PdAuS2 (R-3m)
functional: r²SCAN
hydrostatic bulk modulus: 72.5 GPa

LaNbO3(TeO3) (P-1, #2)
functional: r²SCAN
energy above hull: 0.0 meV/atom
cohesive energy: 5.95 eV/atom
density: 5.78 g/cm³
formation energy with spin-orbit coupling: -2.646 eV/atom

SnCd4Se5 (I-4, #82), (001)-plane biaxial strain: +3%, cell clamped out of plane
functional: r2SCAN+rVV10+SOC
calculated smallest direct gap: 1.629 eV

AuInSe2 (C2, #5)
functional: r2SCAN+rVV10 shifted to the HSE06 gap
refractive index at 589 nm (at 18° from a): 3.04
refractive index at 589 nm (along b): 3.13
refractive index at 589 nm (at 17° from c): 3.48

ScFe6Si6 (P6/mmm, #191)
functional: r²SCAN
states at the Fermi level per eV per atom of its element (Sc 3d): 0.69
states at the Fermi level per eV per atom of its element (Fe 3d): 0.51
states at the Fermi level per eV per atom of its element (Si 3p): 0.13

Ba3Au4 (Immm, #71)
functional: r²SCAN
unscreened plasma energy of free electrons: 3.34 eV
least unscreened plasma energy over polarisations: 3.14 eV
lowest plasmon: 7.09 eV
plasmonic quality −ε1/ε2 at 633 nm: 0.31
sunlight absorbed by an opaque piece: 52 %
daylight through a 10 nm film: 44 %

tetragonal PCl5
functional: r2SCAN+rVV10
electron mass (in the ab plane): 16 m_e
electron mass (along c): 0.76 m_e

Sr4V2O4(Se2O5)(SeO3)4 (Fdd2)
functional: vdW-DF-cx
calculated least direct gap: 2.67 eV
lab value: band gap = 2.66 eV (powder, UV-vis diffuse reflectance)

ordered W0.5Mo0.5S1.75Se0.25 (P3m1, #156), (0001)-plane biaxial strain: +1.5%, cell clamped out of plane
functional: r2SCAN+D3(BJ)
remark: without LO-TO splitting
highest zone-center phonon frequency: 464 cm-1

Sc2Zr2GeS8 (P21/c)
functional: r²SCAN
formation energy: -1.66 eV/atom

Ce2HfGeN5 (Cmc21)
functional: r²SCAN
volume: 13.1 Å³/atom

Pt4Co4Ge (I4/mmm, #139)
functional: GGA-PBEsol
density of states within about 0.2 eV of the Fermi level: 1.060 states/eV per atom
spin polarisation near the Fermi level: -60.35 %
largest spin moment on one atom: 1.653 μB
orbital moment of the most magnetic element: 0.056 μB
shear modulus (Hill average): 93.09 GPa
Young's modulus (Hill average): 246.0 GPa

La2Co2Zn3 (C2/m)
functional: r²SCAN
field gradient Vzz (La): 10.3 ×10²¹ V/m²
field gradient's asymmetry (La): 0.35
quadrupole coupling size (La): 51.3 MHz
highest NQR line (La): 10.8 MHz
field gradient Vzz (Co): -2.20 ×10²¹ V/m²
field gradient's asymmetry (Co): 0.33

CsUSe2 (P6_3/mmc, #194)
functional: r2SCAN+rVV10
nearest neighbours (U–Se): 2.96 Å
nearest neighbours (Cs–Se): 3.58 Å

DyNi4B (P6/mmm, #191)
functional: r²SCAN
colour CIELAB (L*): 83
colour CIELAB (a*): 0.00
colour CIELAB (b*): 4
colour CIELAB (C*): 4

NaPdF3 (P-1, #2)
functional: r²SCAN
net magnetic moment: 0.00 μB/atom

YbPtGe (Pnma)
functional: r²SCAN
interband ε2 (0.5 eV): 77
interband ε2 (0.75 eV): 54
interband ε2 (1 eV): 42
interband ε2 (1.25 eV): 21
interband ε2 (1.5 eV): 13
interband ε2 (2 eV): 12

VSn3Se8 (P-3m1, #164), -2.25% biaxial strain parallel to (0001)
functional: HSE06+D3(BJ)
net magnetic moment: 0.08 μB/atom

Ti3VZn2 (P4/mmm)
functional: r²SCAN
shear modulus: 51.2 GPa
Young's modulus: 134 GPa
Poisson ratio: 0.31
density: 5.78 g/cm³
hydrostatic bulk modulus: 119 GPa
universal anisotropy index: 3.3

BaSrPdSi (R3m, #160)
functional: r2SCAN+rVV10
shear modulus: 7.6 GPa
Young's modulus: 20.4 GPa
Poisson ratio: 0.34
density: 4.28 g/cm³
hydrostatic bulk modulus: 19.5 GPa
universal anisotropy index: 6.8

Sr2CuO2I2 (I4/mmm)
functional: r2SCAN+rVV10
elastic constant (C11): 117 GPa
elastic constant (C12): 43.0 GPa
elastic constant (C13): 15.3 GPa
elastic constant (C33): 30.4 GPa
elastic constant (C44): 14.6 GPa
elastic constant (C66): 53.3 GPa

C8H16N2O6Zn (P2_1/c, #14)
functional: HSE
calculated least direct gap: 6.06 eV
calculated band gap with spin-orbit coupling: 5.97 eV

Mg6NiPtPd4 (I4/mmm), -0.8% uniaxial strain along [001]
functional: MACE-MPA-0 (machine-learned potential)
remark: doubtful: it relaxed to a cell whose proportions differ from the given one's by over 8%
lowest optical phonon at the zone centre (negative if imaginary): 71.65 cm⁻¹

Cs2NiC2 (P-3m1)
functional: r2SCAN+rVV10
net magnetic moment: 0.00 μB/atom

PrOI (P4/nmm, #129)
functional: r2SCAN and r2SCAN+rVV10
static dielectric constant: 10.6

CsMnSbSe3 (Cmc2_1, #36)
functional: r2SCAN+rVV10
energy above hull: 39 meV/atom
cohesive energy: 3.38 eV/atom
density: 4.94 g/cm³
formation energy with spin-orbit coupling: -0.847 eV/atom

La2Pd2Pt6Sb (Amm2)
functional: r²SCAN
formation energy: -0.85 eV/atom

Ni2AgZn (Fm-3m, #225), P = 16 GPa
functional: HISS
density of states within about 0.2 eV of the Fermi level: 0.138 states/eV per atom

Nd2HgO4 (C2/m, #12)
functional: HSE
electronic permittivity: 4.09
refractive index: 2.02
birefringence: 0.140
reflectance below the gap: 0.115
electronic polarisability: 14.2 Å³ per formula unit

anatase TiO2 (I41/amd), Se on O's site
functional: r2SCAN with HSE06 band edges
remark: further charges may be stable
transition level above valence band (+2/0): 2.41 eV
transition level below conduction band (+2/0): 1.23 eV

CaLa2Pd3 (P4/mmm, #123)
functional: mBEEF
density of states within about 0.4 eV of the Fermi level: 0.553 states/eV per atom

CaPmCuSe3 (P2_1/m, #11)
functional: r2SCAN+rVV10 shifted to the HSE06 gap
remark: 4f levels left out
calculated onset above band gap: 0.76 eV
onset of direct absorption at 10 per μm: 3.10 eV
direct absorption at 589 nm: 1.3 per μm
efficiency of an ideal solar cell 0.5 μm thick by direct absorption: 14.1 %